We ran LAK on Pt4 Ru1 Ta1 (F-43m, #216) and found that its spin polarization around the Fermi energy is -34.91 % and its highest spin magnetic moment among all atomic sites is 1.982 μ_B.

We ran DFT-PBEsol on N2 Nb1 Ta1 (Pmm2, #25) (2 + 2 superlattice) and found that its density of states N(E) averaged over approximately E_F ± 0.4 eV is 0.138 states/eV per atom.

We ran r²SCAN with spin–orbit coupling on Ce1 Cs1 Ni1 S3 (Cmcm, #63) and found that its orbital moment of Ni for a-axis magnetisation is 0.049 μ_B and its Ni orbital moment for magnetization along the c axis is 0.083 μ_B.

We ran DFT-r2SCAN on ZnSnAsP (R3m) and found that its As 4s-band center vs. VBM (occupied states) is -11.20 eV, its per-atom electron population of the occupied As(4p) states is 3.7, its As 4p-band center vs. VBM (occupied states) is -3.37 eV, its per-atom electron population of the occupied P(3p) states is 4.3 and its P 3p-band center vs. VBM (occupied states) is -2.76 eV.

When iron substituting for gallium in β-gallium oxide (C2/m, #12) (site 4i at 0.34 0 0.19, in the growth that favours it most) is calculated with r²SCAN with HSE06 band edges, the energy of formation for net charge 0 with the electron chemical potential at the VBM is 0.33 eV and the energy of formation for net charge -1 with the electron chemical potential at the VBM is 4.33 eV.

We ran DFT-r2SCAN on Cu2 Ga1 In1 Te4 (I-4, #82) and found that its modulus of rigidity is 25 GPa and its elastic modulus is 64 GPa.

We ran DFT-PBEsol on Br5 In1 Na4(100) surface (I4/m, #87) (4.8 Å film) and found that its VBM depth below vacuum is 4.45 eV.

We ran DFT-HSE06 on Ca1 N2 Th1 (I4_1/amd, #141) and found that its calculated direct band gap is 1.93 eV, its calculated band gap including spin-orbit coupling is 1.55 eV and its calculated spin-orbit-corrected direct band-gap energy is 1.61 eV.

We ran r²SCAN+rVV10 with HSE06 band edges on iron substituting for aluminum in Ag2 Al2 Se3 Te1 (C2, #5) and found that its E_ZPL (hole capture, initial charge -1) is 1.31 eV, its structural relaxation energy after a defect of charge -1 captures a hole is 0.12 eV, its PL peak position for radiative hole capture by the -1 charge state is 1.19 eV and its emission FWHM at 300 K for hole capture in charge state -1 is 0.19 eV.

We ran DFT-r2SCAN on β-beryllium nitride (remark: without LO-TO splitting) and found that its highest phonon wavenumber at q = 0 (without LO–TO splitting) is 1116 cm-1.

When CoNi3 (P-6m2) (+1% biaxial strain in the (0001) plane) is calculated with DFT-r2SCAN, the relative change in the (0001) interplanar spacing is -0.612 %.

We ran r²SCAN+rVV10 with HSE06 band edges on P4/nmm LaOF(100) on F-43m InP(110) and found that its valence band offset E_v(LaOF) − E_v(InP) is -2.61 eV and its conduction band offset E_c(LaOF) − E_c(InP) is 2.40 eV.

When Ag6 Bi2 C4 O16 S1 (Fd-3, #203) is calculated with DFT-r2SCAN, the enthalpy of formation is -0.91 eV/atom.

We ran r²SCAN+rVV10 on C12H14Cl2N2Pd (P-1, #2) and found that its energy above the ground-state hull is 187 meV atom⁻¹, its atomization energy per atom is 4.72 eV/atom and its theoretical density is 1.93 g/cm^3.

We ran DFT-PBEsol on Na2 Se4 Si1 Zn1 (I-4, #82) and found that its electron effective mass is 0.21 mₑ.

As measured, Ba2 O21 Ta6 Te2 (C2/m) has a volume of 14.48 Å³/atom (diffraction). We ran DFT-r2SCAN on Ba2 O21 Ta6 Te2 (C2/m, #12) and found that its average volume per atom is 14.7 Å³ per atom.

We ran AM05 on Ca2TaHfO6 (R3) and found that its density of states N(E) averaged over approximately E_F ± 0.2 eV is 0.301 states/eV per atom.

When Y4Cu2AuZn (R-3m) is calculated with DFT-r2SCAN, the 400–700 nm absorption cross section per volume of a sphere in water in the small-particle limit is 25 μm²/μm³ and the 700–1350 nm absorption cross section per volume of a sphere in water in the small-particle limit is 8.0 μm²/μm³.

When pabstite (BaSnSi3O9) is calculated with DFT-r2SCAN, the modulus of rigidity is 55.0 GPa, the elastic modulus is 143 GPa, the transverse contraction ratio is 0.30, the theoretical density is 4.12 g/cm^3, the bulk modulus −V(∂P/∂V) is 119 GPa and the universal anisotropy is 0.01.

When BaNi2S4 (P21/m) (at 600 K) is calculated with DFT-r2SCAN, the median mean free path of heat carriers is 19 nm, the median phonon group velocity (heat-carrying modes) is 2.2 km/s and the median relaxation time of heat-carrying phonons is 7.7 ps.

When β-silver metavanadate (C2/m, #12) is calculated with r²SCAN shifted to the HSE06 gap, the direct absorption edge (α = 1 μm⁻¹) is 3.42 eV, the calculated energy difference ΔE (absorption onset minus band gap) is 0.10 eV, the direct absorption edge (α = 10 μm⁻¹) is 3.59 eV, the direct optical absorption coefficient α at λ = 589 nm is 0.00 per μm and the ideal solar cell efficiency η (thickness L = 0.5 μm, direct absorption) is 1.6 %.

We ran DFT-r2SCAN on Mo2 O7 Zn1 (P2_1, #4) (remark: signs depend on the cell's orientation) and found that its ionic part of the EO coefficient r22 is -3.44 pm/V, its ionic part of the EO coefficient r43 is -2.17 pm/V, its ionic part of the EO coefficient r41 is -1.01 pm/V, its ionic part of the EO coefficient r12 is -0.38 pm/V, its ionic part of the EO coefficient r61 is -0.27 pm/V and its ionic part of the EO coefficient r52 is -0.36 pm/V.

We ran r²SCAN+rVV10 on the W5Si3(101)/orthorhombic BiVO4(010) interface (remark: this method failed a lab check: work of separation) and found that its work of separation is 1.82 J/m2.

When Cl2 F2 Pb1 Rb2 (Pnma, #62) is calculated with r²SCAN+rVV10, the average volume per atom is 26.4 Å³ per atom.